Pd₅Cu (P6̄m2)
functional: PBEsol+DMFT
γel: 33.252 mJ/(mol K²)

zinc telluride (ZnTe) (P6₂22)
functional: r2SCAN+rVV10, harmonic, at constant volume
constant-volume heat capacity at 298 K (r2SCAN, harmonic approximation): 48.2 J/(mol K)
lab value: ZnTe (F-43m): heat capacity 11.9 cal/(mol K)

BaPdGe₂ (Cmcm)
functional: r2SCAN, harmonic, at constant volume
constant-volume heat capacity at 298 K (r2SCAN, harmonic approximation): 96.8 J/(mol K)

LaBi3S6 (P21/m)
functional: r2SCAN+rVV10
constant-volume heat capacity at 50 K: 86 J/(mol K)
constant-volume heat capacity at 100 K: 163 J/(mol K)
constant-volume heat capacity at 200 K: 220 J/(mol K)
constant-volume heat capacity at 298 K: 235 J/(mol K)
constant-volume heat capacity at 600 K: 246 J/(mol K)
constant-volume heat capacity at 1000 K: 248 J/(mol K)

Ag4Zn3 (I4/mmm)
functional: r2SCAN
energy above the ground-state hull: 19 meV per atom
atomization energy per atom: 2.30 eV atom⁻¹
electronic DOS g(EF): 0.26 per eV per atom
band-structure Sommerfeld coefficient γ_band: 4.27 mJ/(mol K²)
calculated density: 9.39 g/cm3

FeCo2Pt3 (Cmmm)
functional: r2SCAN
energy above the ground-state hull: 20 meV per atom
atomization energy per atom: 5.42 eV atom⁻¹
electronic DOS g(EF): 0.55 per eV per atom
band-structure Sommerfeld coefficient γ_band: 7.74 mJ/(mol K²)
calculated density: 15.43 g/cm3
heat of formation with spin-orbit effects included: -0.210 eV atom⁻¹

Mn₃B₄ (Immm), -2.4% (100) biaxial strain
functional: PBEsol+DMFT
γel: 57.631 mJ/(mol K²)

Ti5WIn2 (I4/mmm)
functional: r2SCAN
energy above the ground-state hull: 14 meV per atom
atomization energy per atom: 4.72 eV atom⁻¹
electronic DOS g(EF): 0.56 per eV per atom
band-structure Sommerfeld coefficient γ_band: 10.48 mJ/(mol K²)
calculated density: 7.63 g/cm3
heat of formation with spin-orbit effects included: -0.190 eV atom⁻¹

MgPd₈Al₂ (Immm)
functional: r2SCAN
energy above the ground-state hull: 38 meV per atom
atomization energy per atom: 4.39 eV atom⁻¹
electronic DOS g(EF): 0.30 per eV per atom
band-structure Sommerfeld coefficient γ_band: 7.8 mJ/(mol K²)
calculated density: 9.31 g/cm3

La₅Cu₂Ag₅ (C2/m)
functional: r2SCAN
energy above the ground-state hull: 38 meV per atom
atomization energy per atom: 3.70 eV atom⁻¹
electronic DOS g(EF): 0.76 per eV per atom
band-structure Sommerfeld coefficient γ_band: 21.5 mJ/(mol K²)
calculated density: 7.30 g/cm3

distrontium copper trioxide (Sr2CuO3) (Immm)
functional: PBEsol+DMFT
γel: 2.772 mJ/(mol K²)

RbBeI3 (C2/m)
functional: r2SCAN+rVV10
S_vib(50 K): 68.0 J/(mol K)
S_vib(100 K): 127.0 J/(mol K)
S_vib(200 K): 198.0 J/(mol K)
S_vib(298 K): 243.0 J/(mol K)
S_vib(600 K): 327.0 J/(mol K)
S_vib(1000 K): 390.0 J/(mol K)

NiAg₆Zn (P4/mmm)
functional: PBEsol+DMFT
γel: 15.264 mJ/(mol K²)

Cu₃Au₄ (C2/m)
functional: r2SCAN
energy above the ground-state hull: 78 meV per atom
atomization energy per atom: 3.60 eV atom⁻¹
electronic DOS g(EF): 0.28 per eV per atom
band-structure Sommerfeld coefficient γ_band: 4.55 mJ/(mol K²)
calculated density: 15.1 g/cm3
heat of formation with spin-orbit effects included: 0.015 eV atom⁻¹

InBiS₂ (R3m)
functional: r2SCAN
frequency of the lowest Γ-point optical mode (negative values denote imaginary frequencies): 45.59 1/cm
average linear CTE at 300 K: 6.744 10⁻⁶/K
average Grüneisen parameter at 300 K: 0.300
heat capacity Cp at 300 K: 96.44 J/(mol K)
entropy at 298.15 K: 176.08 J/(mol K)

Co₂RuAlC (P4/mmm)
functional: r2SCAN
energy above the ground-state hull: 148 meV per atom
atomization energy per atom: 5.53 eV atom⁻¹
electronic DOS g(EF): 0.33 per eV per atom
band-structure Sommerfeld coefficient γ_band: 3.95 mJ/(mol K²)
calculated density: 7.71 g/cm3

TlBaSrCa₂Cu₃O₉ (Pm)
functional: r2SCAN
energy above the ground-state hull: 15 meV per atom
atomization energy per atom: 4.68 eV atom⁻¹
electronic DOS g(EF): 0.16 per eV per atom
band-structure Sommerfeld coefficient γ_band: 6.6 mJ/(mol K²)
calculated density: 6.25 g/cm3
heat of formation with spin-orbit effects included: -1.889 eV atom⁻¹

HfIr₄Sn₆ (I4̄2m)
functional: r2SCAN
energy above the ground-state hull: 191 meV per atom
atomization energy per atom: 5.22 eV atom⁻¹
electronic DOS g(EF): 0.33 per eV per atom
band-structure Sommerfeld coefficient γ_band: 8.6 mJ/(mol K²)
calculated density: 11.91 g/cm3
heat of formation with spin-orbit effects included: -0.254 eV atom⁻¹

strontium yttrate (SrY2O4) (Pnma)
functional: r2SCAN
average atomic volume at 300 K: 14.80 Å³/atom
density at 300 K: 5.28 g/cm3
bulk modulus K0 in the static approximation: 118 GPa
bulk modulus at 0 K: 116 GPa
bulk modulus at 300 K: 115 GPa
Cp(300 K): 148.4 J/(mol K)
lab value: volume 14.58 Å³/atom (diffraction), density 5.28 g/cm³ (ceramic, 298 K, bulk density of sintered sample, 98.8% dense)

Nb₃Al₅ (Cmmm)
functional: PBEsol
frequency of the lowest Γ-point optical mode (negative values denote imaginary frequencies): 131.4 1/cm
average linear CTE at 300 K: 8.493 10⁻⁶/K
average Grüneisen parameter at 300 K: 1.550
heat capacity Cp at 300 K: 183.04 J/(mol K)
entropy at 298.15 K: 200.80 J/(mol K)

ZrIrPdZn (F4̄3m)
functional: r2SCAN
energy above the ground-state hull: 81 meV per atom
atomization energy per atom: 5.30 eV atom⁻¹
electronic DOS g(EF): 0.53 per eV per atom
band-structure Sommerfeld coefficient γ_band: 5.00 mJ/(mol K²)
calculated density: 11.81 g/cm3
heat of formation with spin-orbit effects included: -0.691 eV atom⁻¹

a-Se₀.₆S₀.₃As₀.₁
functional: r2SCAN+rVV10
remark: a learned potential made the glass
S_vib(300 K): 4.90 k_B per atom
zero-point energy: 30.1 meV per atom

Ti₂CoIr₂PdAl₂ (P4̄m2)
functional: r2SCAN
energy above the ground-state hull: 14 meV per atom
atomization energy per atom: 5.86 eV atom⁻¹
electronic DOS g(EF): 0.44 per eV per atom
band-structure Sommerfeld coefficient γ_band: 8.32 mJ/(mol K²)
calculated density: 10.34 g/cm3
heat of formation with spin-orbit effects included: -0.899 eV atom⁻¹

MgPd₃Au₂ (Cmmm)
functional: r2SCAN
energy above the ground-state hull: 0.0 meV per atom
atomization energy per atom: 3.89 eV atom⁻¹
electronic DOS g(EF): 0.32 per eV per atom
band-structure Sommerfeld coefficient γ_band: 4.56 mJ/(mol K²)
calculated density: 12.82 g/cm3
heat of formation with spin-orbit effects included: -0.419 eV atom⁻¹

TaWCo6 (Pmm2), -1% biaxial strain in the (001) plane
functional: PBEsol+DMFT
γel: 44.856 mJ/(mol K²)

Y₂Pt₃Al₅ (Cmc2₁)
functional: r2SCAN
energy above the ground-state hull: 30 meV per atom
atomization energy per atom: 5.41 eV atom⁻¹
electronic DOS g(EF): 0.42 per eV per atom
band-structure Sommerfeld coefficient γ_band: 10.0 mJ/(mol K²)
calculated density: 8.27 g/cm3
heat of formation with spin-orbit effects included: -1.085 eV atom⁻¹

MgVRhIr (F-43m)
functional: r2SCAN
energy above the ground-state hull: 78 meV per atom
atomization energy per atom: 5.22 eV atom⁻¹
electronic DOS g(EF): 0.89 per eV per atom
band-structure Sommerfeld coefficient γ_band: 8.44 mJ/(mol K²)
calculated density: 10.96 g/cm3
heat of formation with spin-orbit effects included: -0.475 eV atom⁻¹

CaLaPd₄Si₄ (P4/mmm)
functional: r2SCAN
energy above the ground-state hull: 3 meV per atom
atomization energy per atom: 4.99 eV atom⁻¹
electronic DOS g(EF): 0.51 per eV per atom
band-structure Sommerfeld coefficient γ_band: 12.0 mJ/(mol K²)
calculated density: 6.66 g/cm3

LaRh2Zn9 (I41/amd)
functional: r2SCAN
energy above the ground-state hull: 10 meV per atom
atomization energy per atom: 2.74 eV atom⁻¹
electronic DOS g(EF): 0.42 per eV per atom
band-structure Sommerfeld coefficient γ_band: 12.0 mJ/(mol K²)
calculated density: 8.17 g/cm3

LaCoGe (P4/nmm), (001) biaxial strain, ε∥ = -2.25%, ε⊥ = 0
functional: PBEsol+DMFT
γel: 10.869 mJ/(mol K²)

Y₄NiIr₃ (Pmmm)
functional: r2SCAN
energy above the ground-state hull: 40 meV per atom
atomization energy per atom: 6.05 eV atom⁻¹
electronic DOS g(EF): 0.42 per eV per atom
band-structure Sommerfeld coefficient γ_band: 7.84 mJ/(mol K²)
calculated density: 10.41 g/cm3
heat of formation with spin-orbit effects included: -0.722 eV atom⁻¹

Ba₂Pd₁₂Si₇ (P6̄)
functional: r2SCAN
energy above the ground-state hull: 69 meV per atom
atomization energy per atom: 4.75 eV atom⁻¹
electronic DOS g(EF): 0.41 per eV per atom
band-structure Sommerfeld coefficient γ_band: 20.4 mJ/(mol K²)
calculated density: 8.30 g/cm3